Simulation summary

- SrPtGe (No. 187): r2SCAN cell volume per atom 24.1 Å^3/atom
- MoPd3 (No. 139): r2SCAN cell volume per atom 14.9 Å^3/atom
- MgScWO4 (No. 74): HISS cell volume per atom 11.2 Å^3/atom
- CdBe3Te4 (No. 115): r2SCAN cell volume per atom 25.5 Å^3/atom
- CoNi4Cu3 (No. 10), +1% (001) biaxial strain: EAM (force field) cell volume per atom 11.5 Å^3/atom
- Sr2ZnTeO6 (No. 14): r2SCAN cell volume per atom 12.6 Å^3/atom
- Mg4As2O (No. 139): r2SCAN+rVV10 cell volume per atom 16.2 Å^3/atom
- ordered Ba1.5Sr0.5TiReO6 (No. 224): r2SCANh cell volume per atom 12.7 Å^3/atom
- BaSr2WO6 (No. 14): r2SCAN cell volume per atom 15.7 Å^3/atom
- L21 YAg2In: PBEsol cell volume per atom 20.4 Å^3/atom; vs experiment: volume = 20.66 Å³/atom (diffraction)
- Y2Cu2Al (No. 127): r2SCAN cell volume per atom 20.1 Å^3/atom
- Cr3Mo3Si2 (R-3), 2 + 2 superlattice: mBEEF cell volume per atom 12.7 Å^3/atom
- Ba2Sr6Ni (No. 225): PBEsol cell volume per atom 48.1 Å^3/atom
- MnV2O4 (No. 227): PBEsol (remark: not the ground state) cell volume per atom 10.6 Å^3/atom; vs experiment: volume = 11.04 Å³/atom (diffraction)
- Cu2CdGeTe4 (No. 121), pressure: 0.5 GPa: HSE06 cell volume per atom 28.6 Å^3/atom
- α-AlH3, pressure: 15 GPa: r2SCAN cell volume per atom 6.5 Å^3/atom; vs experiment: AlH3 (Pnnm) at ambient pressure: volume = 9.52 Å³/atom (293 K, diffraction)
- ScCo3B2 (No. 191): PET-OMat-S (machine-learned potential) cell volume per atom 10.2 Å^3/atom; vs experiment: volume = 10.27 Å³/atom (diffraction)
- PtSn3O8 (No. 10): r2SCAN cell volume per atom 11.8 Å^3/atom
- InAl2As2Sb (No. 156): SevenNet-0 (machine-learned potential) cell volume per atom 27.7 Å^3/atom
- Zr2Si (No. 139): OFR2 cell volume per atom 19.2 Å^3/atom; vs experiment: Zr2Si (I4/mcm): volume = 19.29 Å³/atom (diffraction)
- CsTl2ScF6 (No. 14): r2SCAN cell volume per atom 20.4 Å^3/atom
- ordered CuInSe0.5S0.5Te (No. 5): PBEsol cell volume per atom 25.8 Å^3/atom
- Zr2As2Te (P-3m1): r2SCAN+rVV10 cell volume per atom 23.4 Å^3/atom
- Li2SiSe3 (Cc): LC-ωPBE cell volume per atom 22.3 Å^3/atom